DFT results

When SrPdAl3 [I4mm] (+2.25% shear strain between [001] and [110]) is calculated with r2SCAN, the density of states within about 0.2 eV of the Fermi energy is 0.416 states/eV per atom, the strain energy is 1.364 meV atom⁻¹ and the stress in shear is 0.958 GPa. We ran r2SCAN on CuAl5 [Pmmm] (using the AgAl5 cell parameters) and found that its density of states within about 0.2 eV of the Fermi energy is 0.338 states/eV per atom, its orientationally averaged unscreened plasma frequency is 9.817 eV and its bulk resistivity × MFP, directional mean is 6.714 10⁻¹⁶ Ω m². We ran r²SCAN+rVV10 on VMnIrNi [Pmmm] (remark: doubtful) and found that its density of states within about 0.2 eV of the Fermi energy is 0.787 states/eV per atom, its average electron speed at the Fermi level is 3.248 10⁵ m/s, its spin polarization near the Fermi level is -33.93 % and its largest single-site spin moment (m_max) is 3.355 Bohr magnetons. We ran HSE06+D3(BJ) on 1T-NbS2 [P-3m1] and found that its density of states within about 0.2 eV of the Fermi energy is 0.422 states/eV per atom, its average electron speed at the Fermi level is 6.098 10⁵ m/s, its Hill shear modulus is 50.36 GPa, its polycrystalline Young's modulus (Hill) is 118.3 GPa, its relative total energy (P63/mmc phase taken as zero) is 32.27 meV atom⁻¹ and its Poisson's ratio (Hill) is 0.175. When Ti3Ru [Fm-3m] (at p = 2.5 GPa) is calculated with BEEF-vdW, the density of states within about 0.2 eV of the Fermi energy is 1.355 states/eV per atom, the average electron speed at the Fermi level is 3.010 10⁵ m/s, the spin polarization near the Fermi level is -14.93 % and the largest single-site spin moment (m_max) is 0.987 Bohr magnetons. We ran PBEsol on AlB2-type niobium diboride [P6/mmm] (sheared by +2.4% between the [11-20] and [0001] axes) and found that its density of states within about 0.2 eV of the Fermi energy is 0.333 states/eV per atom, its average electron speed at the Fermi level is 8.310 10⁵ m/s, its strain energy is 3.987 meV atom⁻¹ and its stress in shear is 5.778 GPa. We ran PBEsol on Pt2Si [I4/mmm] (+1.2% biaxial strain in the (100) plane) and found that its density of states within about 0.2 eV of the Fermi energy is 0.246 states/eV per atom, its average electron speed at the Fermi level is 10.83 10⁵ m/s, its strain energy is 3.079 meV atom⁻¹ and its mean in-plane normal stress in the tension-positive convention is 2.656 GPa. When UPSe (P4/nmm) is measured, the ordered moment is 1.4 μB (ZrSiS type, for U). When UPSe [P4/nmm] is calculated with PBEsol+SOC (remark: doubtful), the density of states within about 0.2 eV of the Fermi energy is 1.559 states/eV per atom, the largest single-site spin moment (m_max) is 1.456 Bohr magnetons and the largest single-atom μ_orb (magnitude) is 1.972 Bohr magnetons. When Y4BiSb3 [Cmmm] (at p = 1 GPa) is calculated with PBEsol, the density of states within about 0.2 eV of the Fermi energy is 0.150 states/eV per atom. When a CrAl2(001) slab [I41/amd] (11.5 Å thick) is calculated with LDA, the density of states within about 0.2 eV of the Fermi energy is 0.597 states/eV per atom, the spin polarization near the Fermi level is 12.48 % and the largest single-site spin moment (m_max) is 3.453 Bohr magnetons. When AgNi3Cu3Al [R3m] is calculated with PBEsol, the density of states within about 0.2 eV of the Fermi energy is 0.558 states/eV per atom. We ran vdW-DF-C09 on WPd4 [I4/m] (using the WNi4 cell parameters) and found that its density of states within about 0.2 eV of the Fermi energy is 0.566 states/eV per atom. We ran optB88-vdW on As2O2Se [I4/mmm] and found that its density of states within about 0.2 eV of the Fermi energy is 0.079 states/eV per atom. When PdIrGeSi [Cmmm] is calculated with optPBE-vdW, the density of states within about 0.2 eV of the Fermi energy is 0.386 states/eV per atom. We ran r2SCAN on MgZnRh2N2 [P4/mmm] and found that its density of states within about 0.2 eV of the Fermi energy is 0.637 states/eV per atom, its Hill shear modulus is 66.41 GPa, its polycrystalline Young's modulus (Hill) is 176.4 GPa, its elastic stiffness constant C11 is 203.4 GPa, its elastic stiffness constant C12 is 94.97 GPa and its elastic stiffness constant C13 is 136.5 GPa. When ordered TiSi0.75Ge0.25 [P2/m] (+4.5% [100] uniaxial strain, lateral dimensions fixed) is calculated with PBEsol, the density of states within about 0.2 eV of the Fermi energy is 0.616 states/eV per atom, the strain energy is 15.25 meV atom⁻¹ and the uniaxial stress (tension positive) is 6.903 GPa. Measurements on MnRu2Sb (Fm-3m) find an ordered moment of 4.4 μB (for Mn, neutron diffraction). We ran r²SCAN+rVV10 on MnRu2Sb [Fm-3m] and found that its density of states within about 0.2 eV of the Fermi energy is 0.596 states/eV per atom, its average electron speed at the Fermi level is 3.308 10⁵ m/s, its spin polarization near the Fermi level is 89.21 % and its largest single-site spin moment (m_max) is 3.815 Bohr magnetons. When a Sc2RuZn2(101) slab [I4/mmm] (9.4 Å thick) is calculated with r²SCAN+SOC (remark: doubtful), the density of states within about 0.2 eV of the Fermi energy is 0.363 states/eV per atom. When SrZn2Ge2 [P-3m1] is calculated with SG4, the density of states within about 0.2 eV of the Fermi energy is 0.486 states/eV per atom. We ran PBEsol on NbMoPtNi [Pmmm] and found that its density of states within about 0.2 eV of the Fermi energy is 0.787 states/eV per atom and its average electron speed at the Fermi level is 3.817 10⁵ m/s. We ran WC on ordered Si0.5Ge0.25Sn0.25 [P3m1] (under biaxial strain of -2% in the (10-10) plane) and found that its density of states within about 0.2 eV of the Fermi energy is 0.140 states/eV per atom, its strain energy is 8.811 meV atom⁻¹ and its mean in-plane normal stress in the tension-positive convention is -2.964 GPa. When Hf3Zr3GaBi2 [P-62m] (under biaxial strain of +1.5% in the (11-20) plane) is calculated with r2SCAN, the density of states within about 0.2 eV of the Fermi energy is 0.335 states/eV per atom, the strain energy is 5.681 meV atom⁻¹ and the mean in-plane normal stress in the tension-positive convention is 2.717 GPa. When RuBi2 [C2/m] is calculated with PBEsol, the density of states within about 0.2 eV of the Fermi energy is 0.643 states/eV per atom. When a nanosheet of NbMoS4 (under an in-plane biaxial strain of +4%) is calculated with PBEsol, the density of states within about 0.2 eV of the Fermi energy is 0.447 states/eV per atom, the strain energy is 43.30 meV atom⁻¹ and the avg. in-plane σ2D (tension > 0) is 5.448 N/m.